Computed values

## KRbO (space group #216)
PBEsol results
mass density: 3.36 g/cm³

## AgGaO2 (space group Pna21)
r2SCAN results
V/N: 14 Å³/atom
measured: volume 13.59 Å³/atom (293 K, diffraction)

## cesium hydrogen sulfide (space group #62)
r2SCAN results
mass density: 3.49 g/cm³
ΔE vs. competing phases: -180 meV/atom
atomisation energy per atom: 2.93 eV/atom

## Ru2MoZr (space group #139)
r2SCAN+rVV10 results
largest atom-resolved magnetic moment: 0.37 Bohr magnetons
magnetization: 0.00 T
absolute spin polarisation at the Fermi level: 0.0 %
energy of the lowest non-ferromagnetic order relative to the ferromagnetic state: -11 meV per magnetic atom

## AlPtCoMn (space group #216), transition: Curie
r2SCAN linear response, Monte Carlo results
TC (linear response): 1114 K

## InCuPd2 (space group #139)
phonons alone in PBEsol, at 300 K results
electron λ_mfp(300 K): 33.2 nm

## diiron trisulfide (space group #9)
r2SCAN results
mass density: 3.21 g/cm³
ΔE vs. competing phases: 72 meV/atom
atomisation energy per atom: 4.10 eV/atom
measured: Fe2S3 (phase not stated): density 4.3 g/cm³ (given as specific gravity)

## sodium hexafluoroplumbate(IV) (space group #162)
r2SCAN results
V/N: 14 Å³/atom

## cubic indium monoarsenide (space group #216), pressurized to 3 GPa
PET-OMAD-S (machine-learned potential) results
incompressibility: 67 GPa
measured: InAs (zincblende, F-43m) at ambient pressure: bulk modulus 57.9 GPa

## Re3TlSe4Cl2 (space group #2)
r2SCAN+rVV10 results
ΔEf: -0.7 eV/atom

## Pt2Mo5Nb (space group #115)
r2SCAN+rVV10 results
density of states N(E) averaged over approximately EF ± 0.2 eV: 1.051 states/eV per atom

## rutile-type osmium(IV) oxide
revPBE results
theoretical Eg: 0.0 eV